Computed values

Within DFT-r2SCAN, Cu2 S1 Si1 Te3 Zn1 (Cm) (remark: signs depend on the cell's orientation) is found to have a nonlinear optical coefficient d32 of 141 pm/V, a nonlinear optical coefficient d31 of -60.3 pm/V, a nonlinear optical coefficient d33 of 50.4 pm/V, a nonlinear optical coefficient d13 of -29.6 pm/V, a nonlinear optical coefficient d11 of -10.9 pm/V and a nonlinear optical coefficient d12 of -9.15 pm/V.

Bi2 Te1 Y3 (Immm) was studied in r²SCAN+rVV10, where its compression modulus equals 63 GPa.

Hf2 N6 Ta1 Ti3 (R32) was studied in DFT-PBEsol, where its elastic tensor component C33 equals 610.0 GPa, its elastic tensor component C44 equals 106.7 GPa, its ν (Hill average) equals 0.270, its aggregate compressional wave velocity V_P equals 6.987 km/s, its isotropic aggregate V_S equals 3.920 km/s and its Debye characteristic temperature from elastic data equals 598.4 K.

Ba1 Pd1 S2(010) (Cmcm) (terminated by Ba over 2 S) was studied in r²SCAN+rVV10, where its displacement of surface barium atoms away from the middle of the slab equals -0.18 Å.

C4H6NO5Rh (P2_1/c) was studied in r²SCAN+rVV10 shifted to the HSE06 gap, where its index of refraction for a-polarized light (589 nm) equals 1.76, its index of refraction for b-polarized light (589 nm) equals 1.97 and its refractive index n for 589 nm light polarised normal to (001) equals 3.10.

Within DFT-r2SCAN, the (100) surface of CaMg2Pt (Pnma) (ending in 2 Mg over Pt) is found to have an average surface stress (f_xx + f_yy)/2 (positive in tension) of 0.1 N/m.

Co4 Zn5 (I4/mmm) was studied in DFT-r2SCAN, where its λ at the reflectance dip equals 630 nm and its reflectance at the local minimum of the reflection spectrum equals 46 %.

Within r²SCAN+rVV10, Ag1 Te1 Tl1(001) (Pnma) (terminated by Tl over Te, from the bulk band edges) is found to have a surface electron affinity (EA) of 3.36 eV.

Within DFT-r2SCAN, La1 Sc2 Y2 (P4/mbm) is found to have an E_hull of 108 meV atom⁻¹, a cohesive energy of 3.94 eV atom⁻¹ and a mass density of 4.28 g/cm3.

Within r²SCAN+U, AlMoO3 (P63/mmc) is found to have a site magnetic moment (max.) of 1.79 Bohr magnetons, a saturation magnetic polarisation J_s of 0.00 T and a FM stabilisation energy against the most favourable competing order of -81 meV per magnetic atom.

Within PET-MAD-S 1.6+D3(BJ) (machine-learned potential), Be3 Hg1 S3 Se1 (R3m) (+2% strain along the [11-20] axis, no transverse cell relaxation) is found to have an energy relative to the unstrained structure of 2.668 meV atom⁻¹ and an applied uniaxial stress (σ > 0 for tension) of 2.439 GPa.

Within DFT-r2SCAN, MgPd7Sb2As2 (I4/mmm) is found to have a principal component of the electric field gradient at the magnesium site of 0.12 ×10²¹ V/m², a η of the EFG at Mg of 0.00, a modulus of the magnesium nuclear quadrupole coupling e²Qq/h of 0.592 MHz, a highest ν_NQR(Mg) of 0.177 MHz, a principal component of the electric field gradient at the antimony site of -7.68 ×10²¹ V/m² and a η of the EFG at Sb of 0.00.

Within r²SCAN+U+rVV10, Br4 Fe3 O4 Sb2 (Cmce) is found to have a volume of 21.7 Å³ per atom. In experiments on it, the volume is 21.85 Å³/atom (293 K, diffraction).

Within DFT-r2SCAN, FeCo5Ga4 (P4/mmm) is found to have a volume of 11.6 Å³ per atom.

C8H4I2O2 (C2/c) was studied in rVV10, where its shear modulus (VRH average) equals 4.86 GPa, its aggregate Young's modulus Y (VRH) equals 13.15 GPa and its ν (Hill average) equals 0.352.

Ag6 Ga5 Zn1 (C2/m) was studied in DFT-r2SCAN, where its principal component of the electric field gradient at the zinc site equals -3.46 ×10²¹ V/m², its η of the EFG at Zn equals 0.58, its modulus of the zinc nuclear quadrupole coupling e²Qq/h equals 10.2 MHz and its highest ν_NQR(Zn) equals 2.90 MHz.